DFT results

MnRhPtAl (F-43m)
functional: DFT-HSE06
wavenumber of the lowest-lying optical phonon at the Brillouin zone centre (negative if imaginary): 161.1 cm-1

ScPt<sub>2</sub>Ge (P6<sub>3</sub>/mmc)
functional: DFT-r2SCAN
interband contribution to ε<sub>2</sub> at 3 eV: 16
interband contribution to ε<sub>2</sub> at 5 eV: 10

Mo3N2 (C2/m)
functional: rev-vdW-DF2
theoretical density: 9.39 g/cm^3
energy relative to competing phases: 51 meV atom⁻¹
electronic DOS g(E<sub>F</sub>): 0.30 per eV per atom

SrLaMnTaO<sub>6</sub> (Pc)
functional: DFT-HSE06
magnitude of the largest Mn magnetic moment within atomic spheres: 4.24 μB

V<sub>5</sub>Ru (Cmmm)
functional: DFT-HSE06
volume per atom: 12.9 Å^3/atom

BaCaHgSb<sub>2</sub> (Cmc2<sub>1</sub>)
functional: r2SCAN+rVV10
average atomic basin volume of barium from Bader analysis: 30.2 Å^3
average atomic basin volume of calcium from Bader analysis: 15.0 Å^3
average atomic basin volume of mercury from Bader analysis: 29.7 Å^3
average atomic basin volume of antimony from Bader analysis: 44.0 Å^3

Sm3MnAlS7 (P63), at 600 K
functional: DFT-r2SCAN
50% thermal conductivity accumulation frequency at 100 nm grain size: 39 cm-1
90% thermal conductivity accumulation frequency at 100 nm grain size: 97 cm-1

Ga<sub>2</sub>Al<sub>3</sub>P<sub>3</sub>As<sub>2</sub> (Imm2), at 1 GPa
functional: DFT-PBEsol
wavenumber of the lowest-lying optical phonon at the Brillouin zone centre (negative if imaginary): 77.18 cm-1
mean clamped-ion dielectric constant: 9.735
direction-averaged n(0): 3.120

Sr<sub>9</sub>Lu<sub>3</sub>ScGa<sub>2</sub>O<sub>18</sub> (P-3)
functional: an estimate of Ce³⁺'s light (PBEsol ΔSCF and a learned potential's force constants)
estimated Ce³⁺ Stokes shift: 0.22 eV
estimated FWHM of each of the two Ce³⁺ emission bands at 300 K: 208 meV

RbPr<sub>2</sub>CuS<sub>4</sub> (Cmcm)
functional: r2SCAN+rVV10
valence-band separation E<sub>v1</sub> − E<sub>v2</sub>: 0.00 eV

Ti<sub>2</sub>VO<sub>2</sub>(PO<sub>4</sub>)<sub>2</sub> (P2<sub>1</sub>/c)
functional: DFT-HSE06
calculated smallest direct gap: 1.80 eV

La<sub>5</sub>Rh<sub>2</sub>Bi (Fmmm), neutral Rh on the Bi site (Rh<sub>Bi</sub>), 32-atom cell, chemical potentials of the pure elements
functional: BEEF-vdW
remark: doubtful: it includes the strain energy of another functional's geometry
formation enthalpy: 0.83 eV

CaSn<sub>5</sub>Te<sub>6</sub> (C2/m)
functional: r2SCAN+rVV10
heat capacity per unit mass at constant volume and 298 K: 0.210 kJ/(kg K)

BiTeCl (P63mc), on the r2SCAN+rVV10 structure
functional: DD-r2SCANH with spin-orbit coupling
calculated E<sub>g</sub>: 0.99 eV
expt.: band gap 0.7 eV (polar hexagonal layered, optical spectroscopy)

KTiTe<sub>2</sub> (R-3m), double counting: fixed, bands: pbesol, kelvin: 600
functional: PBEsol+DMFT at 600 K with a fixed double counting, paramagnetic
band gap of the paramagnetic state from DMFT: 0.0 eV
m*/m<sub>band</sub> (DMFT): 1.86
DMFT Sommerfeld coefficient per mole of formula units: 27.1 mJ/(mol K²)
largest screened local moment along one axis from paramagnetic DMFT: 0.76 μB
largest instantaneous local magnetic moment along one axis from DMFT: 1.66 μB

SrCa<sub>3</sub>Rh (P-1)
functional: DFT-r2SCAN
Fermi-level density of states: 0.62 per eV per atom

K<sub>2</sub>NaCuF<sub>6</sub> (Fm-3m)
functional: DFT-r2SCAN
square root of the per-axis mean-square displacement (MSD) of K at 0 K: 0.063 Å
square root of the per-axis mean-square displacement (MSD) of Na at 0 K: 0.058 Å
square root of the per-axis mean-square displacement (MSD) of Cu at 0 K: 0.038 Å
square root of the per-axis mean-square displacement (MSD) of F at 0 K: 0.073 Å

norsethite BaMg(CO<sub>3</sub>)<sub>2</sub> (R-3c), Ba vacancy (V<sub>Ba</sub>)
functional: r2SCAN with HSE06 band edges
remark: further charges may be stable
(-1/-2) double acceptor level above the valence band: 2.13 eV
(-1/-2) double acceptor level below the conduction band: 4.15 eV

tugtupite (Na<sub>4</sub>BeAlSi<sub>4</sub>O<sub>12</sub>Cl)
functional: DFT-r2SCAN
elastic modulus c<sub>11</sub>: 97.8 GPa
elastic modulus c<sub>12</sub>: 39.2 GPa
elastic modulus c<sub>13</sub>: 44.6 GPa
elastic modulus c<sub>33</sub>: 105 GPa
elastic modulus c<sub>44</sub>: 44.1 GPa
elastic modulus c<sub>66</sub>: 37.9 GPa

InSb<sub>3</sub>O<sub>6</sub> (P2<sub>1</sub>/c)
functional: Meep, on r2SCAN+rVV10 with the gap of HSE06
193 nm extinction ratio as a wire-grid polarizer: 48.2 dB
WGP transmission T (λ = 193 nm): 28 %

Ba<sub>2</sub>NbO<sub>3</sub>N (Cmcm)
functional: DFT-r2SCAN
m<sub>e</sub>*: 0.32 m₀

Fm-3m PbSe(100) on P-3m1 SnS2(0001)
functional: r2SCAN+rVV10 with HSE06 band edges
VBO (PbSe − SnS<sub>2</sub>): 2.21 eV

SrC<sub>2</sub> (Immm)
functional: DFT-r2SCAN
r2SCAN-calculated gap in the absence of spin-orbit effects: 2.92 eV

FeRh<sub>2</sub>Se<sub>4</sub> (C2/m)
functional: GW (G₀W₀@HSE06)
calculated E<sub>g</sub>: 0.82 eV